Computed values

* InGa3S4 in Cmce: r²SCAN+rVV10 average volume per atom 22.8 Å³/atom
* Mg30 Mn1 O32 V1 in No. 123: r²SCAN+U average volume per atom 9.4 Å³/atom
* Ag8 Bi2 In1 Sb1 in No. 115, 2 + 2 superlattice: PBEsol average volume per atom 20.3 Å³/atom
* 1T-niobium ditelluride in No. 164: vdW-DF-cx average volume per atom 25.7 Å³/atom; vs experiment: NbTe2 (C2/m): volume 26.20 Å³/atom (diffraction)
* Al1 As3 In6 P4 in No. 160: PBEsol average volume per atom 25.8 Å³/atom
* BiO₂ (bismuth tetroxide) in No. 26: r2SCAN average volume per atom 17.6 Å³/atom; vs experiment: BiO2 (P21/m): volume 23.80 Å³/atom (298 K, diffraction)
* ReTe₂ (rhenium ditelluride) in No. 194: r²SCAN+rVV10 average volume per atom 26.5 Å³/atom
* Cu1 Ni1 Pd1 Si3 Y3 in No. 174, +2.4% biaxial strain in the (0001) plane: CHGNet 0.3.0 (machine-learned potential) average volume per atom 18.3 Å³/atom
* CaCdBi in I4/mmm: HSE06 average volume per atom 28.7 Å³/atom
* MgHfTiZnAl4 in Pmm2: r2SCAN average volume per atom 16.5 Å³/atom
* Ir1 Nb3 Ni2 in No. 123: MS0 average volume per atom 14.5 Å³/atom
* Ce1 Gd3 S6 in No. 11: r2SCAN average volume per atom 24.5 Å³/atom